Calculations on ordered MgGeAs1.5P0.5 in C2, #5 (temperature: 600, bands: hse06, doping: 19) with r2SCAN's bands fitted to HSE06's (with spin-orbit coupling) yield a band gap of the bands used, in HSE06 with spin-orbit coupling, negative for an overlap of 1.77 eV.
With r²SCAN, we obtain for Sr2Pd3O8 in C2/m, #12 (for T = 600 K) a lattice thermal conductivity within one 100 nm grain (a) of 3.0 W/(m K), a lattice thermal conductivity within one 100 nm grain (b) of 4.7 W/(m K) and a lattice thermal conductivity within one 100 nm grain (c) of 4.8 W/(m K).
With r²SCAN, we obtain for ordered Ta0.5Nb2.5C2 in C2/m, #12 an elastic constant (C46) of -27.8 GPa.
Calculations on electrons in LiDyGe in P-62m with r2SCAN with spin–orbit coupling (remark: The undoped crystal's own electrons and holes change the coefficient by 10 μV/K or more up to 10¹⁹ per cm³ at 300 K, up to 10²⁰ at 600 K and up to 10²⁰ at 900 K, and the second set's often at heavier doping and lower temperature too. Those values hang on the overlap, and on giving electrons and holes the same relaxation time. r2SCAN can close a real gap. In the DFT code and without spin-orbit coupling, HSE06 gives these bands no gap) yield a Seebeck coefficient at 900 K (doping 1e+18 per cm³) of -28 μV/K, a Seebeck coefficient at 900 K (doping 1e+19 per cm³) of -30 μV/K, a Seebeck coefficient at 900 K (doping 1e+20 per cm³) of -50 μV/K and a Seebeck coefficient at 900 K (doping 1e+21 per cm³) of -40 μV/K.
With SOGGA, we obtain for TaRuIrCo in Pmmm, #47 a density of states within about 0.2 eV of the Fermi level of 0.844 states/eV per atom and a mean Fermi velocity of 3.969 10⁵ m/s.
Calculations on KCuSbBr6 in C2, #5 with r2SCAN+rVV10 yield an energy above hull of 60 meV/atom, a cohesive energy of 2.69 eV/atom, a density of 3.97 g/cm³ and a formation energy with spin-orbit coupling of -0.829 eV/atom.
Calculations on DyFeO3 in Pnma, #62 with r2SCAN+U yield a bulk over shear modulus of 2.15, a longitudinal sound speed of 6.38 km/s, a transverse sound speed of 3.42 km/s, a mean sound speed of 3.82 km/s, a Debye temperature of 507 K and a minimum lattice thermal conductivity of 1.5 W/(m K).
With r2SCAN+U, we obtain for La15Ni8O32 in Cm, #8 a net moment of 0.24 μB per atom.
Measurements on MgO (Fm-3m) find a volume of 9.34 Å³/atom (296 K, diffraction). Calculations on MgO in Fm-3m with rigid-ion Morse (force field) yield a volume of 9.5 Å³ per atom.
With r2SCAN+rVV10, we obtain for C11H14N2O5 in P-1 an energy above hull of 293 meV/atom, a cohesive energy of 4.70 eV/atom and a density of 1.45 g/cm³.
Calculations on La4Ga6O15 in Ima2, #46 with r2SCANh yield a theoretical least direct gap of 4.59 eV, a theoretical band gap with spin-orbit coupling of 4.58 eV, a density of 5.98 g/cm³ and an energy above competing phases of 13 meV/atom.
Calculations on valence-band holes in Mg2AsPO7 in Cm, #8 with r2SCAN with spin–orbit coupling yield a Seebeck coefficient at 900 K (doping 1e+18 per cm³) of 807 μV/K, a Seebeck coefficient at 900 K (doping 1e+19 per cm³) of 609 μV/K, a Seebeck coefficient at 900 K (doping 1e+20 per cm³) of 411 μV/K and a Seebeck coefficient at 900 K (doping 1e+21 per cm³) of 217 μV/K.
Calculations on the (10-10) surface of Ag3Cu in P63/mmc (9.7 Å film) with PET-OMAD-S (machine-learned potential) yield a surface energy of 1.10 J/m².
With r2SCAN+U+rVV10, we obtain for Ra2NiCl6 in Fm-3m, #225 a field gradient's asymmetry (Cl) of 0.00, a quadrupole coupling size (Cl) of 6.07 MHz and a highest NQR line (Cl) of 3.03 MHz.
With r²SCAN, we obtain for a neutral Mo monovacancy (V_Mo) in wolframite-type MgMoO4 (Mo-rich conditions) a unrelaxed formation energy of 18.55 eV.
With r²SCAN, we obtain for LiScHfO4 in Imma a cohesive energy with spin-orbit coupling of 6.69 eV/atom.
Calculations on a (100)-oriented surface of In2Te in C2/m, #12 (thickness t = 12.9 Å) with r²SCAN (remark: doubtful) yield a work function of 4.47 eV.
Calculations on Ba2FeTaO6 in P4/mmm, #123 (-0.8% equibiaxial strain in (001)) with PBEsol+DMFT (remark: not the ground state) yield a largest lasting moment of a d shell in the paramagnet of 4.630 μB and a largest instantaneous moment of a d shell of 4.667 μB.
Calculations on Rb2GeB4O9 in P21 with HSE yield a theoretical least direct gap of 6.03 eV and a theoretical band gap with spin-orbit coupling of 6.03 eV.
Calculations on Dy3SnC in Pm-3m, #221 with r²SCAN yield a permittivity at 633 nm (ε1) of 5.6 and a permittivity at 633 nm (ε2) of 19.
Calculations on crystalline Hf3MoC4 on amorphous Al2O3 with 2 O/nm² between them with r2SCAN with HSE06 band edges (remark: a learned potential made the glass; doubtful) yield a hole barrier of 2.953 eV.
Calculations on NiCuAl4 in P3m1, #156 with PET-OMat-S (machine-learned potential) yield a shear modulus (Hill average) of 40.11 GPa, a Young's modulus (Hill average) of 106.8 GPa, an elastic constant C11 of 142.5 GPa, an elastic constant C12 of 75.69 GPa, an elastic constant C13 of 81.84 GPa and an elastic constant C33 of 204.3 GPa.
With HSE06 with spin–orbit coupling, we obtain for conduction-band electrons in PtGeSe3 in C2/m, #12 a Seebeck coefficient at 600 K (doping 1e+18 per cm³) of -459 μV/K, a Seebeck coefficient at 600 K (doping 1e+19 per cm³) of -265 μV/K, a Seebeck coefficient at 600 K (doping 1e+20 per cm³) of -108 μV/K and a Seebeck coefficient at 600 K (doping 1e+21 per cm³) of -73 μV/K.
With r²SCAN, we obtain for Mg14ZnSn in P-6m2, #187 a unscreened plasma energy of free electrons of 5.45 eV, a least unscreened plasma energy over polarisations of 5.28 eV, a lowest plasmon of 11.38 eV, a plasmonic quality −ε1/ε2 at 633 nm of 2.3, a sunlight absorbed by an opaque piece of 13 % and a daylight through a 10 nm film of 19 %.
Calculations on substitutional Te on the I site (Te_I) (site 1 of 2) in ordered Ba0.5Sr0.5TlI3 in R3, #146 (doped with 16.7% tellurium) with HSE yield a theoretical widest gap near the Fermi level of 2.795 eV and a theoretical gap between filled and empty levels of 0.000 eV.
Calculations on CsRbLi4As2 in Pmm2 with r2SCAN+rVV10 shifted to the HSE06 gap yield a theoretical onset above band gap of 0.56 eV, an onset of direct absorption at 10 per μm of 2.47 eV, a direct absorption at 589 nm of 2.9 per μm and an efficiency of an ideal solar cell 0.5 μm thick by direct absorption of 20.7 %.
With r²SCAN, we obtain for Sr3LaWN5 in Cmcm, #63 a net moment of 0.00 μB per atom.
With HSE06 with spin–orbit coupling, we obtain for Sb2Te2S in R-3m, #166 a undoped carriers of each sign (300 K) of 2.2e+16 per cm³, a undoped carriers of each sign (600 K) of 4.7e+17 per cm³ and a undoped carriers of each sign (900 K) of 2.6e+18 per cm³.
Calculations on Na2LiIBr6 in P1, #1 with r2SCAN+rVV10 yield a hole mass (at 21° from the normal to the ac plane) of 0.98 m_e, a hole mass (at 9° from [1−1−1]) of 2.6 m_e and a hole mass (at 21° from a) of 3.5 m_e.
Calculations on substitutional O on the P site (O_P) in Mg3P2 in Ia-3, #206 (defect on 24d at 0.27, 0, 0.25, under the growth conditions where it forms most easily) with r2SCAN with HSE06 band edges yield a formation energy with Fermi level at valence band top (charge +1) of 0.55 eV, a formation energy with Fermi level at valence band top (charge 0) of 2.54 eV and a formation energy with Fermi level at valence band top (charge -1) of 4.78 eV.
Calculations on FeNi5Cu2 in I4/mmm, #139 with r²SCAN yield a magnetisation of 0.83 T and a spin polarisation at Fermi level of -42 %.
Calculations on CaZrZn in I4/mmm, #139 with r²SCAN yield a theoretical band gap of 0.00 eV.